DFT results

RS-DDH gives orthorhombic zinc germanium nitride (Pna2_1, No. 33) a computed direct gap Eg,dir of 3.303 eV. Measurements on ZnGeN2 (Pna21) find a band gap of 3.3 eV (orthorhombic). DFT (r2SCAN) gives VMo2NiP4 (P-3m1, No. 164) a largest local spin moment inside an integration sphere of 0.89 μ_B. DFT (r2SCAN) predicts that Ti2MoSb (P4/mmm, No. 123) has a volume per atom of 17.3 Å^3/atom. DFT (r2SCAN) gives orthorhombic EuNbO3 a formation energy of -3.06 eV atom⁻¹. DFT (r2SCAN) gives Ca2Cu4AsP3 (P-4m2, No. 115) a real part ε1 of the complex permittivity for 633 nm light of 4.9 and an imaginary part of the dielectric function at 633 nm of 4.0. hybrid DFT (HSE06) predicts that InGaPAs(0 1 0) surface (Pmm2, No. 25) (6.1 Å film) has an average nearest-neighbor distance ⟨dNN⟩ of 2.477 Å, a geometric slab thickness excluding atomic radii of 4.570 Å and a shortest interatomic distance of 2.370 Å. DFT (r2SCAN) gives BaSrBiNbO6 (P222) a m*h,a of 0.66 m_e, a mh* (∥ b) of 0.67 m_e and an effective mass of holes in the c direction of 0.77 m_e. r2SCAN and PBEsol+U gives CrTiVSe4 (Cm) an elastic tensor component C44 of 50.4 GPa, an elastic tensor component C55 of 43.7 GPa, an elastic tensor component C66 of 47.2 GPa, an elastic tensor component C15 of -10.8 GPa, an elastic tensor component C25 of 3.4 GPa and an elastic tensor component C35 of 9.1 GPa. r2SCAN + SOC gives K3NaCe2S6 (C2/m, No. 12) a r2SCAN band gap with spin-orbit coupling of 1.48 eV. r2SCAN+U predicts that CsFe2F6 (Pnma, No. 62) has a volume per atom of 15.6 Å^3/atom. In experiments on it, the volume is 15.69 Å³/atom (298 K, diffraction). DFT (r2SCAN) gives LaPtGa (Pnma, No. 62) a DOS(EF) (with SOC) of 0.50 per eV per atom. HSE06, with r2SCAN's spin-orbit correction predicts that KAgO (I4/mmm, No. 139) has a computed photodiode band gap of 2.89 eV. r2SCAN+rVV10 gives Ag3BiSe4 (I-42m, No. 121) a DOS(EF) (with SOC) of 0.43 per eV per atom. r2SCAN+rVV10 predicts that a film of bct Pa(101) on cubic TiC(100) has an ideal work of separation of 3.42 J/m², a shortest nearest-neighbor distance across the interface of 2.42 Å and a junction contact potential of -1.03 eV. DFT (r2SCAN) predicts that NbSiSb (P4/nmm, No. 129) has a formation energy of -0.46 eV atom⁻¹. DFT (r2SCAN) gives ScTi2Pt9 (P4/mmm) an unscreened Drude ħω_p of 3.11 eV, a minimum unscreened plasma energy over polarizations of 2.97 eV, an energy of the lowest-lying plasmon of 11.50 eV, a solar absorptivity of the opaque material of 40 %, a visible light transmission (VLT) through a 10 nm film of 9 % and a width of the photon-energy range with hyperbolic dispersion of 0.00 eV. DFT (r2SCAN) predicts that IrPdAl2 (Fm-3m, No. 225) has a real part ε1 of the complex permittivity for 633 nm light of -7.1 and an imaginary part of the dielectric function at 633 nm of 7.0. the study of adsorption in HSE06+D4 (starting from r2SCAN's structures) gives the (114) surface of SrPd2Zn2 (I4/mmm) a ΔE_ads of H (HSE06-D4) of -0.74 eV, an E_ads of CO (HSE06+D4) of -1.21 eV and a hydrogen adsorption energy minus CO adsorption energy from HSE06 with the D4 dispersion correction of 0.47 eV. r2SCAN+rVV10 with HSE06 band edges gives α-Al(110) on top of tetragonal AlInAs2(112) [zincblende (110)] (remark: this method failed a lab check: a barrier's change between two metals on one substrate) a barrier height ΦBn of 0.58 eV and a barrier height ΦBp of 0.82 eV. DFT (r2SCAN) predicts that TiRe/AlGaAs2(001) has an interface energy of 0.25 J/m². r2SCAN+U predicts that ZnCrF6 (R-3, No. 148) has an average self-force constant of Zn of 156 N/m, an average self-force constant of Cr of 583 N/m and an average self-force constant of F of 136 N/m. r2SCAN shifted to the HSE06 gap predicts that K2NaIrF6 (I4/m, No. 87) has a photon energy at which the direct absorption coefficient reaches 1 μm⁻¹ of 4.87 eV, a computed energy difference ΔE (absorption onset minus band gap) of 0.24 eV, a photon energy at which the direct absorption coefficient reaches 10 μm⁻¹ of 8.92 eV, a direct absorption coefficient at 589 nm of 0.00 per μm and a theoretical maximum power conversion efficiency of a 0.5 μm thick solar cell from direct absorption of 0.0 %. GAM predicts that Mg_In (site 2 of 2) in In3Te4 (R-3m, No. 166) (1 in 12) (remark: doubtful) has a DOS near EF (about ±0.4 eV) of 0.234 states/eV per atom. DFT (r2SCAN) gives recoil-free γ-ray resonance absorption by iridium-193 in MgIr4Zn2Ge (P4/mmm, No. 123) an isomer shift at Ir nuclei with respect to a metallic Ir absorber of -1.04 mm/s.